Compound & Symmetry & Case & lab value & Method & Remark & Result \\
\hline
NaAuSe$_2$ & P2$_1$/c & - & - & r2SCAN + spin-orbit coupling & The undoped crystal's own electrons and holes change the coefficient by 10 μV/K or more up to 10¹⁹ per cm³ at 900 K, and the second set's often at heavier doping and lower temperature too. Those values hang on the gap, and on giving electrons and holes the same relaxation time. r2SCAN usually makes a gap too narrow. HSE06 gives these bands a gap of 1.56 eV & undoped electrical conductivity over relaxation time at 600 K 0.00030 ×10¹⁸ per Ω m s; undoped electrical conductivity over relaxation time at 900 K 0.018 ×10¹⁸ per Ω m s \\
GaCl$_3$ & C2/m & - & - & rVV10 & - & calculated smallest valence-to-conduction band separation at the same k-point 3.59 eV \\
Hf$_2$MnSe$_4$ & C2/m & - & - & PBEsol & - & density of states within about 0.2 eV of the Fermi energy 0.376 states/eV per atom; spin polarization near E$_F$ -7.24 %; maximum atom-resolved spin moment 3.661 μ_B \\
CuRh3O6 & R3 & - & - & HSE06 & - & magnitude of the largest Cu magnetic moment within atomic spheres 0.91 μ_B; magnitude of the largest O magnetic moment within atomic spheres 0.14 μ_B; magnitude of the largest Rh magnetic moment within atomic spheres 0.14 μ_B \\
SrPdIn & P-62m & - & - & r2SCAN & - & atomic volume 25 Å^3/atom \\
CsRbMnCl$_4$ & P2$_1$/m & - & - & r2SCAN+U+rVV10 & - & m$_e$* 0.56 m_e \\
Ba2CdS2I2 & I4/mmm & - & - & r2SCAN+rVV10 & - & zz component of the S electric-field-gradient tensor in its principal axis system 6.60 ×10²¹ V/m²; (V$_{xx}$ − V$_{yy}$)/V$_{zz}$ at the S site 0.22; unsigned quadrupole coupling constant (QCC) of S 11.1 MHz; highest-frequency S NQR line 5.58 MHz; zz component of the I electric-field-gradient tensor in its principal axis system 3.33 ×10²¹ V/m²; (V$_{xx}$ − V$_{yy}$)/V$_{zz}$ at the I site 0.00 \\
La$_6$SiP$_2$Se$_3$(11$\bar{2}$) slab & C2/m & outermost layer La$_6$SiP$_2$Se$_3$, subsurface La$_6$SiP$_2$Se$_3$ & - & r2SCAN+rVV10 & - & work function φ 2.9 eV \\
Sc$_2$Rh$_3$Ir$_3$ & Pmmm & - & - & r2SCAN & - & atomic volume 15 Å^3/atom \\
MoNbCu$_3$Al$_3$ & P4mm & - & - & HSE06 & - & atomic volume 14 Å^3/atom \\
Cu2SiSe2S & Cmc21 & - & - & r2SCAN & - & ΔE$_{hull}$ 32 meV per atom; E$_{coh}$ 3.81 eV per atom; D$_{calc}$ 4.90 g/cm3 \\
Al$_2$SnTe & I$\bar{4}$2d & - & - & r2SCAN & - & magnetization M 0.0 Bohr magnetons per atom \\
Ga$_3$AlN$_4$ & Cm & vacant N site (Va$_{\mathrm{N}}$), site 2a at 0.44 0 0.77 & - & r2SCAN with HSE06 band edges & - & (3+/2+) charge transition level above the VBM 0.35 eV; (3+/2+) charge transition level below the CBM 3.38 eV; (2+/+) charge transition level above the VBM 0.42 eV; (2+/+) charge transition level below the CBM 3.31 eV; (+/0) charge transition level above the VBM 3.12 eV; (+/0) charge transition level below the CBM 0.61 eV \\
tetragonal MgSiAs$_2$(110)/tetragonal CuGaSe$_2$(110) & - & - & - & r2SCAN+rVV10 with HSE06 band edges & this method missed its lab check & valence band lineup (MgSiAs$_2$ measured from CuGaSe$_2$) -0.16 eV; conduction band lineup (MgSiAs$_2$ measured from CuGaSe$_2$) 0.23 eV \\
two-layer NbMoS$_4$ slab & - & - & - & r2SCAN+rVV10 & this method failed a lab check: work of separation & reversible work of separation per unit interface area 0.382 J m⁻² \\
Ni$_5$Al$_3$ & Cmmm & +3% biaxial strain in the (010) plane & - & r2SCAN & - & density of states within about 0.2 eV of the Fermi energy 0.445 states/eV per atom; elastic strain energy 14.25 meV per atom; mean in-plane normal stress in the tension-positive convention 6.086 GPa \\
film of monoclinic Pd$_5$B$_2$(100) on rhombohedral Ti$_5$Al$_2$C$_3$(0001) & - & - & - & r2SCAN+rVV10 & - & work of separation (WoS) 4.33 J m⁻²; minimum interfacial distance 2.53 angstrom; work function of Pd$_5$B$_2$ minus that of Ti$_5$Al$_2$C$_3$ -0.33 eV \\
Pb2SiO4 & P-1 & - & Pb2SiO4 (C2): volume 16.01 Å³/atom (diffraction) & r2SCAN & - & atomic volume 16 Å^3/atom \\
TlTmSnBr$_6$ & P312 & - & - & r2SCAN+rVV10 & - & conduction-band effective mass parallel to the ab plane 1.4 m_e; electron effective mass along the c axis 1.1 m_e \\
HfZrO4 & Pc & Sc on Hf's site next to Sc on Hf's site, an ordered alloy & - & HSE06 & the host may rearrange around Sc_Hf–Sc_Hf(+1) & net spin magnetic moment m$_s$ at defect charge +1 1 μ_B \\
Pu2HBr3 & C2/m & - & - & r2SCAN+U & - & average Pu Bader charge 1.45 e; average H Bader charge -0.74 e; average Br Bader charge -0.72 e \\
film of orthorhombic Fe$_3$Al$_2$Si$_4$(010) on cubic RbCl(100) & - & - & - & r2SCAN+rVV10 with HSE06 band edges & this method failed a lab check: a barrier's change between two metals on one substrate & electron barrier height 1.04 eV; hole barrier height 5.26 eV \\
Ba$_2$ZnBi$_2$ & Ibam & Ba-on-Zn antisite (Ba$_{\mathrm{Zn}}$), in the growth that favours it most & - & r2SCAN+rVV10 with HSE06 band edges & - & ΔH$_f$ (E$_F$ = E$_{VBM}$ + E$_g$/2) 1.76 eV \\
NaPO$_3$ & P$\bar{1}$ & Cl-on-O substitution (Cl$_{\mathrm{O}}$), site 2i at 0.13 0.73 0.51 & - & r2SCAN with HSE06 band edges & - & (+/−) charge transition level above the VBM 4.40 eV; (+/−) charge transition level below the CBM 2.80 eV \\